Computed values

crystal & space group & system & experimental value & method & remark & result \\
\hline
HfFeSn & Cmcm & - & - & DFT (r2SCAN) & - & energy above hull 127 meV/atom; cohesive energy 4.90 eV/atom; states at Fermi level 0.55 per eV per atom; unenhanced Sommerfeld coefficient 3.87 mJ/(mol K²); density 10.9 g/cm³; formation energy with spin-orbit coupling -0.137 eV/atom \\
IrCo$_5$Ti$_6$ & Immm & - & - & PBEsol+DMFT & - & electronic heat capacity coefficient γ 55.85 mJ/(mol K²) \\
KCuTiTeSe2 & Cmcm & - & - & r²SCAN+rVV10 & - & energy above hull 39 meV/atom; cohesive energy 3.99 eV/atom; states at Fermi level 0.12 per eV per atom; unenhanced Sommerfeld coefficient 1.74 mJ/(mol K²); density 4.90 g/cm³; formation energy with spin-orbit coupling -1.006 eV/atom \\
K2Sn2O3 & I213 & - & - & DFT (r2SCAN) & - & vibrational entropy (50 K) 25.2 J/(mol K); vibrational entropy (100 K) 77.0 J/(mol K); vibrational entropy (200 K) 161.7 J/(mol K); vibrational entropy (298 K) 220.5 J/(mol K); vibrational entropy (600 K) 333.9 J/(mol K); vibrational entropy (1000 K) 421.4 J/(mol K) \\
ScAlN2 & R3m & - & - & PET-OMAD-S (machine-learned potential) & - & lowest optical phonon at the zone centre (negative if imaginary) 83.80 cm⁻¹; mean linear thermal expansion coefficient at 300 K 3.744 10⁻⁶/K; thermal expansion coefficient across the c axis at 300 K 4.405 10⁻⁶/K; thermal expansion coefficient along the c axis at 300 K 2.423 10⁻⁶/K; mean Grüneisen parameter at 300 K 0.786; heat capacity at constant pressure at 300 K 69.16 J/(mol K) \\
La$_4$P$_3$Cl & Cmmm & - & - & r²SCAN+rVV10 & - & energy above hull 0.0 meV/atom; cohesive energy 5.57 eV/atom; states at Fermi level 0.37 per eV per atom; unenhanced Sommerfeld coefficient 6.96 mJ/(mol K²); density 5.25 g/cm³ \\
VTi$_3$C$_2$P$_2$ & P$\bar{6}$m2 & P-6m2 order with 20% unlike pairs & - & PBEsol+DMFT & - & electronic heat capacity coefficient γ 9.656 mJ/(mol K²) \\
Ti6CON & P42nm & - & - & PBEsol+DMFT & - & electronic heat capacity coefficient γ 13.221 mJ/(mol K²) \\
Sn$_3$Hf$_2$Sc$_4$N$_3$ & C2/c & - & - & DFT (r2SCAN) & - & energy above hull 58 meV/atom; cohesive energy 5.74 eV/atom; states at Fermi level 0.33 per eV per atom; unenhanced Sommerfeld coefficient 9.2 mJ/(mol K²); density 7.69 g/cm³; formation energy with spin-orbit coupling -1.322 eV/atom \\
Sc4Ti2In3N3 & C2/c & - & - & DFT (r2SCAN) & - & energy above hull 22 meV/atom; cohesive energy 5.22 eV/atom; states at Fermi level 0.40 per eV per atom; unenhanced Sommerfeld coefficient 11.4 mJ/(mol K²); density 5.68 g/cm³ \\
Mo$_2$SrSi$_2$C & P4/mmm & - & - & PBEsol+DMFT & - & electronic heat capacity coefficient γ 8.880 mJ/(mol K²) \\
ordered Mg$_{0.5}$Zn$_{0.5}$Sn & P4/mmm & - & - & DFT (r2SCAN) & - & energy above hull 199 meV/atom; cohesive energy 2.34 eV/atom; states at Fermi level 0.38 per eV per atom; unenhanced Sommerfeld coefficient 1.80 mJ/(mol K²); density 6.12 g/cm³; formation energy with spin-orbit coupling 0.091 eV/atom \\
Cu$_2$Te$_3$ & C2/m & - & - & r²SCAN+rVV10 & - & energy above hull 54 meV/atom; cohesive energy 3.16 eV/atom; states at Fermi level 0.38 per eV per atom; unenhanced Sommerfeld coefficient 4.45 mJ/(mol K²); density 7.39 g/cm³; formation energy with spin-orbit coupling 0.002 eV/atom \\
MgLa$_2$O$_2$Se$_2$ & P$\bar{4}$m2 & - & - & DFT (r2SCAN) & - & vibrational entropy (50 K) 22.4 J/(mol K); vibrational entropy (100 K) 70.7 J/(mol K); vibrational entropy (200 K) 152.6 J/(mol K); vibrational entropy (298 K) 212.1 J/(mol K); vibrational entropy (600 K) 326.2 J/(mol K); vibrational entropy (1000 K) 413.7 J/(mol K) \\
Zn$_2$Cd$_2$NaP$_3$ & R$\bar{3}$m & - & - & DFT (r2SCAN) & - & vibrational entropy (50 K) 40.0 J/(mol K); vibrational entropy (100 K) 107.2 J/(mol K); vibrational entropy (200 K) 212.0 J/(mol K); vibrational entropy (298 K) 284.0 J/(mol K); vibrational entropy (600 K) 418.4 J/(mol K); vibrational entropy (1000 K) 519.2 J/(mol K) \\
Ni$_2$Ag$_4$F$_9$ & C2/c & - & - & r²SCAN+U & - & energy above hull 64 meV/atom; states at Fermi level 0.47 per eV per atom; unenhanced Sommerfeld coefficient 16.8 mJ/(mol K²); density 5.68 g/cm³ \\
Cr$_2$Ta$_3$ & I4/mmm & - & - & PBEsol+DMFT & - & electronic heat capacity coefficient γ 16.635 mJ/(mol K²) \\
Li$_4$NH (lithium nitride hydride) & I4$_1$/a & - & - & DFT (r2SCAN) & - & isochoric heat capacity (50 K) 5.4 J/(mol K); isochoric heat capacity (100 K) 25.2 J/(mol K); isochoric heat capacity (200 K) 69.6 J/(mol K); isochoric heat capacity (298 K) 99.0 J/(mol K); isochoric heat capacity (600 K) 132.6 J/(mol K); isochoric heat capacity (1000 K) 142.8 J/(mol K) \\
Ta2MoTe2S4 & P3m1 & - & - & r²SCAN+rVV10 & - & energy above hull 51 meV/atom; cohesive energy 5.32 eV/atom; states at Fermi level 0.58 per eV per atom; unenhanced Sommerfeld coefficient 12.24 mJ/(mol K²); density 7.05 g/cm³; formation energy with spin-orbit coupling -0.874 eV/atom \\
Ir$_5$RhSc$_6$ & Cmmm & - & - & DFT (r2SCAN) & - & energy above hull 2 meV/atom; cohesive energy 6.55 eV/atom; states at Fermi level 0.21 per eV per atom; unenhanced Sommerfeld coefficient 6.1 mJ/(mol K²); density 11.15 g/cm³; formation energy with spin-orbit coupling -1.100 eV/atom \\
GaNi$_5$Se$_2$ & I4/mmm & - & - & PBEsol+DMFT & - & electronic heat capacity coefficient γ 14.584 mJ/(mol K²) \\
CN & Pnnm & - & - & DFT (r2SCAN) & - & vibrational entropy (50 K) 0.0 J/(mol K); vibrational entropy (100 K) 0.4 J/(mol K); vibrational entropy (200 K) 3.0 J/(mol K); vibrational entropy (298 K) 7.6 J/(mol K); vibrational entropy (600 K) 25.2 J/(mol K); vibrational entropy (1000 K) 45.2 J/(mol K) \\
RuLaSi$_3$ & I4mm & - & Sommerfeld coefficient 6.5 mJ/(mol K²) (at a low temperature, by relaxation calorimetry, on a polycrystal) & r²SCAN with the coupling to phonons & - & Sommerfeld coefficient γ in r2SCAN, with any correction for spin-orbit coupling 6.75 mJ/(mol K²) \\
amorphous Si-B-Ba-O-N (cation ratio Si:B:Ba = 51:29:20, N/(N+O) = 0.21) & - & - & - & r²SCAN+rVV10 & a learned potential made the glass & vibrational entropy at 300 K 1.97 k_B per atom; zero-point energy 103 meV/atom \\
KFe(SO4)2 & C2/m & - & - & r²SCAN+U & - & isochoric heat capacity (50 K) 44 J/(mol K); isochoric heat capacity (100 K) 96 J/(mol K); isochoric heat capacity (200 K) 158 J/(mol K); isochoric heat capacity (298 K) 198 J/(mol K); isochoric heat capacity (600 K) 258 J/(mol K); isochoric heat capacity (1000 K) 282 J/(mol K) \\
Mg$_{12}$La & I4/mmm & - & - & DFT (r2SCAN) & - & energy above hull 0.0 meV/atom; cohesive energy 1.95 eV/atom; states at Fermi level 0.37 per eV per atom; unenhanced Sommerfeld coefficient 11.3 mJ/(mol K²); density 2.27 g/cm³ \\
Sn$_7$Ru$_2$Sr$_3$ & Cmmm & - & - & DFT (r2SCAN) & - & energy above hull 51 meV/atom; cohesive energy 3.83 eV/atom; states at Fermi level 0.60 per eV per atom; unenhanced Sommerfeld coefficient 16.9 mJ/(mol K²); density 6.71 g/cm³; formation energy with spin-orbit coupling -0.431 eV/atom \\
Al$_4$Co$_3$ & R$\bar{3}$m & - & - & PBEsol+DMFT & - & electronic heat capacity coefficient γ 18.690 mJ/(mol K²) \\
MoMg$_3$O$_6$ & R$\bar{3}$ & - & - & DFT (r2SCAN) & - & isochoric heat capacity (50 K) 16 J/(mol K); isochoric heat capacity (100 K) 64 J/(mol K); isochoric heat capacity (200 K) 144 J/(mol K); isochoric heat capacity (298 K) 186 J/(mol K); isochoric heat capacity (600 K) 230 J/(mol K); isochoric heat capacity (1000 K) 242 J/(mol K) \\
SnCuPd & I4mm & - & - & DFT (r2SCAN) & - & energy above hull 113 meV/atom; cohesive energy 3.97 eV/atom; states at Fermi level 0.28 per eV per atom; unenhanced Sommerfeld coefficient 2.01 mJ/(mol K²); density 9.94 g/cm³; formation energy with spin-orbit coupling -0.217 eV/atom \\
Mo2BP & P63/mmc & - & - & PBEsol+DMFT & - & electronic heat capacity coefficient γ 6.136 mJ/(mol K²) \\
CaCoPdGe2 & I-4m2 & - & - & DFT (r2SCAN) & - & energy above hull 15 meV/atom; cohesive energy 4.28 eV/atom; states at Fermi level 0.36 per eV per atom; unenhanced Sommerfeld coefficient 4.25 mJ/(mol K²); density 6.59 g/cm³ \\